Sr2Rh3Sb in R-3m by DFT (r2SCAN) => magnetic moment 0.0 μB per atom
ScCoIrIn in F-43m by DFT (r2SCAN) => magnetic moment 0.0 μB per atom
Ni3TeO6 in R3 by optB86b-vdW => magnetic moment 0.2 μB per atom
Sr3Bi2Al2O3 in P-62c by r2SCANh => magnetic moment 0.0 μB per atom
Na3Ca2TeO6 in C2/m by DFT (r2SCAN) => magnetic moment 0.1 μB per atom
Zr3Cr8Al in P1 by DFT (r2SCAN) => magnetic moment 0.0 μB per atom
Tc3Co in P6_3/mmc by DFT (r2SCAN) (remark: the magnetic order is undecided) => magnetic moment 0.2 μB per atom
CuZr2MoN4 in C2 by DFT (r2SCAN) => magnetic moment 0.0 μB per atom
Cd31SnSe24S8 in Cm by HSEsol => magnetic moment 0.0 μB per atom
La2Mg4FeRh in Amm2 by DFT (r2SCAN) => magnetic moment 0.0 μB per atom
double perovskite Sr2NiReO6 by DFT (r2SCAN) => magnetic moment 0.3 μB per atom
Zn15Sn16GeO48 in R3 by r2SCANh => magnetic moment 0.0 μB per atom
TiCo5 in Cm by DFT (r2SCAN) (remark: doubtful: a reported test of magnetic order or of stability may not show what is said of it) => magnetic moment 1.1 μB per atom
Li2CuO2 in C2/m by r2SCAN+U => magnetic moment 0.0 μB per atom; vs measured: Li2CuO2 (Immm): saturation moment per atom 0.198 μB (single crystal, in a saturating field, 1.45 K, pulsed-field magnetization to 60 T)
chalcopyrite CdSiAs2 in I-42d by r2SCANh => magnetic moment 0.0 μB per atom
Mn3Ni20P6 in Fm-3m by DFT (r2SCAN) => magnetic moment 0.5 μB per atom
ordered MgBe4Se3.5S1.5 in P-4m2 by r2SCAN+rVV10 => magnetic moment 0.0 μB per atom
YOsO4 in Pc by hybrid DFT (HSE06) => magnetic moment 0.0 μB per atom
CaSeO4 in Pbcn by DFT (r2SCAN) => magnetic moment 0.0 μB per atom
NiPdBe in P4/nmm by r2SCAN+rVV10 (remark: the magnetic order is undecided) => magnetic moment 0.1 μB per atom
CaVO2 in C2/m by TASK => magnetic moment 0.0 μB per atom
Pb3ZrTiRuO9 in Amm2, +1.2% (100) biaxial strain by DFT (r2SCAN) => magnetic moment 0.1 μB per atom
Sc3TaN4 in P2/c by DFT (r2SCAN) => magnetic moment 0.0 μB per atom
NiFe in P4/nmm by DFT-PBEsol => magnetic moment 1.5 μB per atom; vs measured: Fe0.5Ni0.5 (alloy, Fm-3m): saturation moment per atom 1.65 μB (magnetisation)